Simulation summary

BiMn2Sb (P-6m2, No. 187) by a learned potential, harmonic, on a structure that the potential relaxed and DFT didn't => upper-to-lower edge frequency ratio of the lowest phonon band gap (machine-learning potential, 1 if no gap) 1.24, EZP (ML potential) 22.7 meV/atom, MLIP vibrational entropy S_vib at 298 K 167.2 J/(mol K)
β-Er2O7Si2 by PBEsol, harmonic => edge ratio ν_high/ν_low of the lowest-frequency vibrational band gap calculated with PBEsol (1 if no gap opens) 1.04, PBEsol zero-point energy 81.0 meV/atom, S_vib (298 K, PBEsol) 199 J/(mol K), constant-volume heat capacity at 298 K (PBEsol, harmonic approximation) 190 J/(mol K)
MgP4Zr3 (Pm-3m, No. 221), at: R by r²SCAN, harmonic => r2SCAN ratio of the top to the bottom of the first phonon gap (1 if gapless) 1, zero-point vibrational energy (ZPVE) from the r2SCAN meta-GGA 41.4 meV/atom, vibrational entropy S_vib at 298 K (r2SCAN) 218.4 J/(mol K), frequency of the softest phonon at R from r2SCAN DFT (negative if the mode is unstable) 85 cm⁻¹
YbNiH3 (Pm-3m) by r²SCAN, harmonic => vibrational entropy S_vib at 298 K (r2SCAN) 85.0 J/(mol K), lowest cell-doubling phonon frequency (r2SCAN, negative if imaginary) 73 cm⁻¹, ω_max(Γ) (r2SCAN, no LO-TO splitting) 1180 cm⁻¹, phonon DOS centroid (r2SCAN) 607 cm⁻¹, zero-point vibrational energy (ZPVE) from the r2SCAN meta-GGA 113.0 meV/atom, most negative vibrational frequency with the r2SCAN meta-GGA (0 if all frequencies are real) 0 cm⁻¹
CFLa2 (P-3m1, No. 164), at: A by a learned potential, harmonic, at constant volume, on a structure that the potential relaxed and DFT didn't => harmonic heat capacity at 298 K by a learned potential 90.8 J/(mol K)
CdP4 (P21/c, No. 14) by r²SCAN, harmonic, at constant volume => harmonic heat capacity at 298 K by r2SCAN 107.0 J/(mol K)
As2Gd3NaS2 (R-3m, No. 166) by PET-OMat, harmonic (on a structure that the potential relaxed and DFT didn't) => upper-to-lower edge frequency ratio of the lowest phonon band gap (machine-learning potential, 1 if no gap) 1, EZP (ML potential) 25.8 meV/atom, MLIP vibrational entropy S_vib at 298 K 300.8 J/(mol K), harmonic heat capacity at 298 K by a learned potential 191.2 J/(mol K)
ErAg2In (Fm-3m) by PBEsol, quasi-harmonic to first order, at constant pressure, with the electrons' part, if any => Cp at room temperature (PBEsol) 102.0 J/(mol K)
MoNbO6Rb (P41, No. 76) by r²SCAN, quasi-harmonic to first order, at constant pressure, with the electrons' part, if any => constant-pressure heat capacity Cp at room temperature computed with the r2SCAN functional 172.8 J/(mol K)
NTa (P63/mmc, No. 194) by PBEsol, harmonic => edge ratio ν_high/ν_low of the lowest-frequency vibrational band gap calculated with PBEsol (1 if no gap opens) 1.81, PBEsol zero-point energy 68.7 meV/atom, S_vib (298 K, PBEsol) 37.0 J/(mol K) [lab value: NTa (phase not stated): standard entropy = 41.8 J/(mol K) (single crystal, 298 K)]
Ge2Y2Zn (P4/mbm, No. 127) by PBEsol, quasi-harmonic to first order, at constant pressure, with the electrons' part, if any => Cp at room temperature (PBEsol) 123.5 J/(mol K)
zincblende BP by PET-OMAD-S (machine-learned potential) => average linear thermal expansion coefficient at room temperature 2.840 ×10⁻⁶ K⁻¹, overall Grueneisen parameter (T = 300 K) 0.626, Cp at room temperature 30.26 J/(mol K), S_298.15 21.36 J/(mol K) [lab value: linear thermal expansion coefficient = 3.2 10⁻⁶/K (zinc blende, 300 K, single-crystal XRD plus neutron powder diffraction), heat capacity = 29.6 J/(mol K) (300 K), standard entropy = 26.8 J/(mol K) (zincblende, 298.15 K)]
SeZn by DFT-PBEsol => average linear thermal expansion coefficient at room temperature 7.316 ×10⁻⁶ K⁻¹, overall Grueneisen parameter (T = 300 K) 0.821, Cp at room temperature 47.54 J/(mol K), S_298.15 72.32 J/(mol K) [lab value: linear thermal expansion coefficient = 7 10⁻⁶/K (cubic), Grüneisen parameter = 0.75 (high-temperature value, thermal expansion), heat capacity = 48.19 J/(mol K) (298 K, from fit to measured heat capacities, calorimetry), standard entropy = 71.94 J/(mol K) (α, 298.15 K)]
B4HfSc (Pmmm, No. 47) by PET-OMAD-S (machine-learned potential) => average linear thermal expansion coefficient at room temperature 4.637 ×10⁻⁶ K⁻¹, overall Grueneisen parameter (T = 300 K) 1.008, Cp at room temperature 99.06 J/(mol K), S_298.15 79.08 J/(mol K)
AlAuGa (F-43m, No. 216) by PET-OMAD-S (machine-learned potential) => average linear thermal expansion coefficient at room temperature 13.55 ×10⁻⁶ K⁻¹, overall Grueneisen parameter (T = 300 K) 1.791, Cp at room temperature 72.30 J/(mol K), S_298.15 108.75 J/(mol K)
AsPrRh (I41md, No. 109) by PBEsol, quasi-harmonic to first order, at constant pressure, with the electrons' part, if any => Cp at room temperature (PBEsol) 74.1 J/(mol K)
rocksalt PbSe (Fm-3m, No. 225) by DFT-PBEsol => average linear thermal expansion coefficient at room temperature 19.74 ×10⁻⁶ K⁻¹, overall Grueneisen parameter (T = 300 K) 2.213, Cp at room temperature 51.08 J/(mol K), S_298.15 101.60 J/(mol K) [lab value: linear thermal expansion coefficient = 19.4 10⁻⁶/K (295 K), Grüneisen parameter = 1.65 (NaCl type), heat capacity = 50.3 J/(mol K) (NaCl type, 300 K), standard entropy = 24.2 cal/(mol K) (298 K)]
O3-CrNaO2 by harmonic phonons (r²SCAN+U, with PBEsol+U's Born charges) => phonon heat capacity at 298 K in the harmonic approximation (r2SCAN+U) 75.6 J/(mol K)
NaCl-type BrCs by PET-OMAD-S (machine-learned potential) => average linear thermal expansion coefficient at room temperature 38.89 ×10⁻⁶ K⁻¹, overall Grueneisen parameter (T = 300 K) 1.581, Cp at room temperature 52.28 J/(mol K), S_298.15 117.86 J/(mol K) [lab value: BrCs (CsCl structure, Pm-3m): heat capacity = 51.8 J/(mol K) (300 K); BrCs (CsCl type, Pm-3m): Grüneisen parameter = 1.984 (single crystal, 298 K, ultrasonic pulse); BrCs (Pm-3m): standard entropy = 113.5 J/(mol K) (298 K); BrCs (cubic, Pm-3m): linear thermal expansion coefficient = 47 10⁻⁶/K (273 K)]
MgS3Si (R-3, No. 148) by DFT-PBEsol => lowest ω_opt(Γ) (< 0 if imaginary) 151.2 cm⁻¹, mean high-frequency relative permittivity 7.397, average linear thermal expansion coefficient at room temperature 9.820 ×10⁻⁶ K⁻¹, overall Grueneisen parameter (T = 300 K) 1.232, Cp at room temperature 108.50 J/(mol K), S_298.15 111.65 J/(mol K)
Al3BN4 (P-43m, No. 215) by DFT-PBEsol => average linear thermal expansion coefficient at room temperature 3.417 ×10⁻⁶ K⁻¹, overall Grueneisen parameter (T = 300 K) 0.925, Cp at room temperature 114.64 J/(mol K), S_298.15 71.584 J/(mol K)
FeLi3Ni5O9 (Imm2, No. 44) by r²SCAN+U, harmonic, at constant volume => phonon heat capacity at 298 K in the harmonic approximation (r2SCAN+U) 360 J/(mol K)
C2MoZr (P-6m2, No. 187) by PET-OMAD-S (machine-learned potential) => lowest ω_opt(Γ) (< 0 if imaginary) 169.0 cm⁻¹, average linear thermal expansion coefficient at room temperature 5.753 ×10⁻⁶ K⁻¹, in-plane (⊥ c) coefficient of linear thermal expansion at room temperature 6.803 ×10⁻⁶ K⁻¹, linear expansion coefficient α∥c at room temperature 3.651 ×10⁻⁶ K⁻¹, overall Grueneisen parameter (T = 300 K) 1.741, Cp at room temperature 72.68 J/(mol K)
cubic SrF2 (Fm-3m) by DFT-PBEsol (remark: doubtful) => average linear thermal expansion coefficient at room temperature 18.36 ×10⁻⁶ K⁻¹, overall Grueneisen parameter (T = 300 K) 1.699, Cp at room temperature 69.96 J/(mol K) [lab value: linear thermal expansion coefficient = 18.4 10⁻⁶/K (fluorite, 300 K), Grüneisen parameter = 1.62 (298 K, from thermal expansion, thermal and elastic data), heat capacity = 69.9 J/(mol K) (295 K)]
Na3RhSi (P4/nmm, No. 129) by a learned potential, harmonic, at constant volume, on a structure that the potential relaxed and DFT didn't => harmonic heat capacity at 298 K by a learned potential 116.5 J/(mol K)
B2 ScAg (Pm-3m) by DFT-PBEsol => average linear thermal expansion coefficient at room temperature 13.42 ×10⁻⁶ K⁻¹, overall Grueneisen parameter (T = 300 K) 1.750, Cp at room temperature 50.40 J/(mol K), S_298.15 84.06 J/(mol K)
AlB2-type B2Y by DFT-PBEsol => lowest ω_opt(Γ) (< 0 if imaginary) 355.9 cm⁻¹, average linear thermal expansion coefficient at room temperature 5.912 ×10⁻⁶ K⁻¹, in-plane (⊥ c) coefficient of linear thermal expansion at room temperature 5.141 ×10⁻⁶ K⁻¹, linear expansion coefficient α∥c at room temperature 7.455 ×10⁻⁶ K⁻¹, overall Grueneisen parameter (T = 300 K) 1.206, Cp at room temperature 54.78 J/(mol K) [lab value: linear thermal expansion coefficient = 9.4 10⁻⁶/K (in the basal plane, 300 to 900 K), linear thermal expansion coefficient = 8.5 10⁻⁶/K (along c, 300 to 900 K)]
LiLuO6Si2 (C2/c, No. 15) by PBEsol, harmonic, at constant volume => constant-volume heat capacity at 298 K (PBEsol, harmonic approximation) 169 J/(mol K)
D022 NbPd3 (I4/mmm) by PET-OMAD-S (machine-learned potential) => lowest ω_opt(Γ) (< 0 if imaginary) 146.2 cm⁻¹, average linear thermal expansion coefficient at room temperature 10.55 ×10⁻⁶ K⁻¹, in-plane (⊥ c) coefficient of linear thermal expansion at room temperature 8.866 ×10⁻⁶ K⁻¹, linear expansion coefficient α∥c at room temperature 13.91 ×10⁻⁶ K⁻¹, overall Grueneisen parameter (T = 300 K) 2.500, Cp at room temperature 97.48 J/(mol K)
Br2Cl2GePb (P1, No. 1) by a learned potential, harmonic, on a structure that the potential relaxed and DFT didn't => upper-to-lower edge frequency ratio of the lowest phonon band gap (machine-learning potential, 1 if no gap) 1.06, EZP (ML potential) 20.4 meV/atom, MLIP vibrational entropy S_vib at 298 K 275.4 J/(mol K)
NbFeSb (F-43m) by PET-OMAD-S (machine-learned potential) => average linear thermal expansion coefficient at room temperature 8.878 ×10⁻⁶ K⁻¹, overall Grueneisen parameter (T = 300 K) 1.887, Cp at room temperature 70.11 J/(mol K), S_298.15 87.30 J/(mol K) [lab value: linear thermal expansion coefficient = 9 10⁻⁶/K (polycrystal, 99% dense, 300 to 1073 K, push-rod dilatometer)]
B1 CTa by DFT-PBEsol => average linear thermal expansion coefficient at room temperature 5.145 ×10⁻⁶ K⁻¹, overall Grueneisen parameter (T = 300 K) 1.916, Cp at room temperature 37.16 J/(mol K), S_298.15 40.54 J/(mol K) [lab value: linear thermal expansion coefficient = 6.249 10⁻⁶/K (polycrystal, 100% dense, 296 to 1273 K, optical telescope dilatometry), heat capacity = 36.68 J/(mol K) (294.5 K), standard entropy = 10.1 cal/(mol K) (S(298.15 K) - S(0 K))]